| Compound | Symmetry | System | Theory | Remark | Theoretical smallest direct gap [eV] | experimental value |
|---|---|---|---|---|---|---|
| CdHgSSe | R3m | (11-20) face, 8.5 Å thick layer | HSE03 | - | 1.694 | - |
| zinc silicon nitride | P3m1 | +1% equibiaxial strain in (10-10) | DFT-PBE | - | 0.513 | - |
| AlB2N2P | P3m1 | - | DFT-PBE | doubtful: the gap is so narrow that the bands may be crossed or inverted | 1.380 | - |
| Ga3AlP4 | P-4m2 | - | DFT-PBEsol | - | 1.484 | - |
| Li2TaNbO6 | R-3 | uniaxial strain ∥ [0001]: +0.8% | HSE06@PBE | - | 5.020 | - |
| cubic perovskite cesium cadmium fluoride | - | +1% equibiaxial strain in (001) | DFT-PBEsol | - | 4.263 | - |
| 3C-silicon carbide | - | uniaxial strain ∥ [110]: -2.4% | optB88-vdW | - | 4.635 | unstrained SiC (3C, F-43m): smallest direct gap = 6.0 eV (298 K) |
| SnSi9 | R3m | - | DFT-HSE06 | - | 1.052 | - |
| SnO | Pmn21 | +0.5% biaxial strain in the (010) plane | LAK | - | 2.331 | unstrained SnO (P4/nmm): smallest direct gap = 2.5 eV |
| Al2AsSb | P-4m2 | +0.75% equibiaxial strain in (001) | DFT-HSE06 | - | 1.319 | - |
| InGaN2 | P-4m2 | +2.4% axial strain along [001] at fixed cross-section | HSE06@PBE | - | 1.204 | In0.5Ga0.5N (alloy, wurtzite, P63mc): band gap = 1.75 eV (film, 295 K, optical absorption) |
| GeSiO4 | Cmmm | - | GW (G₀W₀@PBE) | - | 5.639 | - |
| MgZnSe2 | P3m1 | - | SCAN | - | 2.198 | - |
| GeBrI | - | sheet, two layers, turned 180°, I over Br | rev-vdW-DF2 | - | 2.264 | - |
| CdMg3O4 | P3m1 | [0001]–[11-20] shear strain: +3.6% | HSE06@PBE | - | 2.564 | - |
| gamma-aluminum hydride | - | (010) biaxial strain, ε_∥ = -4.5%, ε_⊥ = 0 | HSE06@PBE | - | 4.772 | unstrained AlH3 (R-3c): optical gap = 3.72 eV (powder, UV-vis diffuse reflectance absorption edge) |